Within r2SCAN with HSE06 band edges, O vacancy in YP5O14 [C2/c] (site 8f at 0.08 0.07 0.09, in the growth that favours it most) (remark: further charges may be stable) is found to have a formation energy at the VBM for charge state +1 of -1.41 eV.
Within r²SCAN, MgRhAs [P-62m] is found to have a cell volume per atom of 16.0 Å³/atom.
Within PBEsol, Heusler ScPd2Sn [Fm-3m] is found to have a cell volume per atom of 17.1 Å³/atom. Experimentally, ScPd2Sn (Fm-3m) has a volume of 17.19 Å³/atom (diffraction).
ordered Sr0.75Ca0.25 [Pmmm] was studied in r²SCAN (remark: metallic, and in good metals electrons carry most of the heat), where its bulk modulus divided by modulus of rigidity equals 2.02, its longitudinal speed of sound equals 3.01 km s⁻¹, its vt equals 1.64 km s⁻¹, its average speed of sound equals 1.83 km s⁻¹, its Debye temperature θD equals 145 K and its minimum lattice contribution to the thermal conductivity equals 0.25 W/(m K).
SrLa5P6 [C2/m] was studied in r2SCAN+rVV10, where its unscreened Drude plasma frequency ħω_p equals 2.40 eV, its lowest unscreened intraband plasma energy over electric-field directions equals 2.32 eV, its lowest-energy plasmon equals 10.58 eV, its solar absorptance of an opaque sample equals 69 %, its light transmittance τv of a 10 nm layer equals 54 % and its width of the energy range where the principal components of Re ε differ in sign equals 0.00 eV.
Within r2SCAN+U+rVV10, Fe2CrBr8 [Cm] is found to have a n(Fe 3d) per atom summed over filled states of 6.1, a barycentre of the filled part of the Fe 3d band referenced to the valence band edge Ev of -4.88 eV, a n(Cr 3d) per atom summed over filled states of 4.6, a barycentre of the filled part of the Cr 3d band referenced to the valence band edge Ev of -2.82 eV, a n(Br 4p) per atom summed over filled states of 5.4 and a barycentre of the filled part of the Br 4p band referenced to the valence band edge Ev of -2.36 eV.
Ta2VF12 [P-1] was studied in HSE06, where its high-frequency dielectric constant equals 2.33, its refractive index n equals 1.53, its birefringence Δn equals 0.014, its normal-incidence reflectance below the band gap equals 0.043 and its electronic polarisability equals 14.7 Å³ per formula unit.
La4IrSb [P21/m] was studied in r²SCAN, where its cell volume per atom equals 32.8 Å³/atom.
Within r²SCAN, SrCaLaSbO6 [P-1] is found to have a zz component of the Sr electric-field-gradient tensor in its principal axis system of -4.50 ×10²¹ V/m², an asymmetry parameter η of the Sr EFG tensor of 0.37, a Sr quadrupolar coupling magnitude of 33.2 MHz, a highest Sr NQR frequency of 5.47 MHz, a zz component of the Ca electric-field-gradient tensor in its principal axis system of -3.55 ×10²¹ V/m² and an asymmetry parameter η of the Ca EFG tensor of 0.48.
Within r2SCAN+rVV10, C12H22Br2 [C2/c] is found to have a cell volume per atom of 8.5 Å³/atom.
A neutral zinc-on-tellurium antisite defect in Y6ZnTe2 [P-62m] (27-atom cell, from the pure elements) was studied in PET-OMat-S (machine-learned potential), where its defect formation energy equals 2.37 eV.
Ca4MgB3N6 [Im-3m] was studied in r²SCAN, where its unscreened Drude plasma frequency ħω_p equals 1.73 eV, its lowest-energy plasmon equals 1.32 eV, its photon-energy span of the clear window above the plasmon equals 0.00 eV, its solar absorptance of an opaque sample equals 78 %, its light transmittance τv of a 10 nm layer equals 95 % and its mean imaginary part of the interband dielectric function from 800 to 2500 nm equals 4.6.
PdSeO4 [C2/c] (at 600 K) was studied in r²SCAN, where its 50% quantile of the κL-weighted phonon frequency distribution for a 100 nm grain size equals 62 cm-1 and its 90% quantile of the κL-weighted phonon frequency distribution for a 100 nm grain size equals 225 cm-1.
Within r2SCAN+rVV10 with HSE06 band edges, a vacancy on the cadmium sublattice in HgCd2S3 [Cmc21] is found to have a (+4/+3) charge transition level above the VBM of 0.08 eV, a (+4/+3) charge transition level below the CBM of 1.53 eV, a (+3/+2) charge transition level above the VBM of 0.11 eV, a (+3/+2) charge transition level below the CBM of 1.50 eV, a (+2/0) charge transition level above the VBM of 0.57 eV and a (+2/0) charge transition level below the CBM of 1.05 eV.
Within r2SCAN+rVV10, SrNi2As2 [I4/mmm] (remark: another defect is cheaper) is found to have a minimum site-exchange energy of two unlike atoms of 3.63 eV.
ScPt [Pnma] was studied in r²SCAN, where its stiffness coefficient c44 equals 45.5 GPa, its stiffness coefficient c55 equals 40.2 GPa and its stiffness coefficient c66 equals 58.3 GPa.
BaPtH4 [Immm] (at 300 K) was studied in r²SCAN, where its 50% quantile of the κL-weighted phonon frequency distribution for a 100 nm grain size equals 56 cm-1 and its 90% quantile of the κL-weighted phonon frequency distribution for a 100 nm grain size equals 94 cm-1.
Hg5ZnSe5Te [Pmm2] was studied in r²SCAN, where its theoretical bandgap energy equals 0.00 eV.
A randomly substituted solid solution of AgAl0.1Ga0.9O2 [R-3m] was studied in r²SCAN, where its average Ga–O nearest-neighbor distance equals 1.99 Å and its average Al–O nearest-neighbor distance equals 1.93 Å.
YCu2 [Imma] was studied in r²SCAN, where its formation energy from the elements equals -0.25 eV atom⁻¹.
Holes in C16H8Cl2Cu2N4O2 [P-1] was studied in r2SCAN + SOC (remark: The undoped crystal's own electrons and holes change the coefficient by 10 μV/K or more up to 10¹⁹ per cm³ at 300 K, up to 10²⁰ at 600 K and up to 10²¹ at 900 K, and the second set's often at heavier doping and lower temperature too. Those values hang on the gap, and on giving electrons and holes the same relaxation time. r2SCAN usually makes a gap too narrow. HSE06 gives these bands a gap of 0.80 eV; The holes are so heavy that they may hop rather than move in bands, which the calculation assumes), where its thermopower S with 1e+19 carriers/cm³ at 300 K equals 350 μV/K, its thermopower S with 1e+20 carriers/cm³ at 300 K equals 340 μV/K and its thermopower S with 1e+21 carriers/cm³ at 300 K equals 139 μV/K.
Sc2Mg3Ga3 [Pm] was studied in r²SCAN, where its reflectance (λ = 450 nm) equals 58 %, its reflectance (λ = 550 nm) equals 57 %, its reflectance (λ = 633 nm) equals 58 % and its reflectance (λ = 650 nm) equals 58 %.
Within r2SCAN+rVV10, the VS2/MoSe2 monolayer junction is found to have a Wad (unrelaxed) of 0.320 J/m^2, an interfacial spacing of 3.33 Å, a WF of the contact of 5.66 eV and a change in vacuum level upon adsorption of the 2D material of -0.363 eV.
C8H7CoN3OS2 [P-1] was studied in r2SCAN+rVV10 shifted to the HSE06 gap, where its index of refraction at 55° to the a-axis for a wavelength of 589 nm equals 1.72, its refractive index at 589 nm at 17° to the c axis equals 1.81 and its refractive index at 589 nm in a direction 45° from the b axis equals 2.08.
Ni5Ir [P4/mmm] was studied in r²SCAN, where its Ir magnetic moment equals 0.62 μB.
Within r²SCAN, SrAg2SnS4 [I222] is found to have a zz component of the Ag electric-field-gradient tensor in its principal axis system of -13.8 ×10²¹ V/m², an asymmetry parameter η of the Ag EFG tensor of 0.78, a zz component of the Sr electric-field-gradient tensor in its principal axis system of -2.38 ×10²¹ V/m², an asymmetry parameter η of the Sr EFG tensor of 0.21, a Sr quadrupolar coupling magnitude of 17.6 MHz and a highest Sr NQR frequency of 2.92 MHz.
Within PBEsol, Ru4IrCo [P3m1] (-2.4% uniaxial strain along [11-20]) is found to have a DOS near EF (about ±0.2 eV) of 0.886 states/eV per atom, a spin polarization near the Fermi level of -3.33 %, a maximum local spin moment of 1.233 μB, an energy relative to the unstrained structure of 13.32 meV atom⁻¹ and a longitudinal stress in uniaxial tension (+) or compression (−) of -13.90 GPa.
Within r2SCAN with HSE06 band edges, a vacancy on the indium sublattice in Sr2InTaO6 [C2/m] (remark: further charges may be stable) is found to have a no. of unpaired e⁻ (charge +3) of 0.00, a no. of unpaired e⁻ (charge +2) of 1, a no. of unpaired e⁻ (charge +1) of 0.00 and a no. of unpaired e⁻ (charge -3) of 0.00.
Within r²SCAN, RbLiTb2S4 [Cmcm] is found to have a formation energy from the elements of -2.14 eV atom⁻¹.
Within r2SCAN+U+rVV10, Rb3MnCl6 [P21/c] is found to have an electron density-of-states effective mass of 4.2 m₀, a Nc at 300 K of 2.2e+20 per cm³, a gap to the next-higher conduction band in the same spin channel of 0.00 eV, a spin splitting between the conduction band edges of 2.70 eV, a mh* of 4.3 m₀ and a valence-band density-of-states effective mass of 6.6 m₀.
NaNb3O8(101) [Ibam] (outermost layer a half layer of O, subsurface O, from the bulk band edges) was studied in HSE06, where its conduction band minimum below the vacuum level equals 5.08 eV.
Within BEEF-vdW, scheelite GdVO4(001) (5.6 Å film) is found to have a magnetic moment per atom of 1.17 μB/atom.